{"formula": "EuNi5As3 (Cmcm, of the Eu moments, by specific heat, on a single crystal, for Eu)", "source": "lab-measured", "Néel temperature [K]": 7.2}